Values from experiment

composition, source, cell volume V
"Ba2VSi2O8 (P4bm, Z = 2, diffraction)", lab-measured, "377.8 Å³, or 14.53 Å³ per atom"
"Tm3Fe5O12 (Ia-3d, 160 atoms per cell, X-ray diffraction)", lab-measured, "1873 Å³, or 11.71 Å³ per atom"
"Nb5Te4 (I4/m, Z = 2, diffraction)", lab-measured, "389.3 Å³, or 21.63 Å³ per atom"
"CsHgAsSe3 (P21/c, Z = 4, 296 K, diffraction)", lab-measured, "763.9 Å³, or 31.83 Å³ per atom"
"NiH12SO10 (P41212, 96 atoms per cell, diffraction)", lab-measured, "841.4 Å³, or 8.76 Å³ per atom"
"RbReO4 (I41/a, 24 atoms per cell, 295 K, neutron powder diffraction)", lab-measured, "450.9 Å³, or 18.79 Å³ per atom"
"NiS2 (Pa-3, 12 atoms per cell, 295 K, diffraction)", lab-measured, "183.9 Å³, or 15.32 Å³ per atom"
"Mn5SiC (Cmc21, 56 atoms per cell, diffraction)", lab-measured, "625.2 Å³, or 11.16 Å³ per atom"
"Ge2W (I4/mmm, Z = 2, powder, diffraction)", lab-measured, "90.3 Å³, or 15.05 Å³ per atom"
"YBi2ClO4 (P4/mmm, Z = 1, powder X-ray diffraction)", lab-measured, "131.7 Å³, or 16.46 Å³ per atom"
"K2Ni3S4 (Fddd, 72 atoms per cell, diffraction)", lab-measured, "1497 Å³, or 20.80 Å³ per atom"
"BaNaCr2F9 (P21/c, Z = 4, diffraction)", lab-measured, "683.7 Å³, or 13.15 Å³ per atom"
"GdB2Ir2 (Fddd, Z = 8, diffraction)", lab-measured, "582.5 Å³, or 14.56 Å³ per atom"
"U6Mn (D2c, I4/mcm, 28 atoms per cell)", lab-measured, "558.8 Å³, or 19.96 Å³ per atom"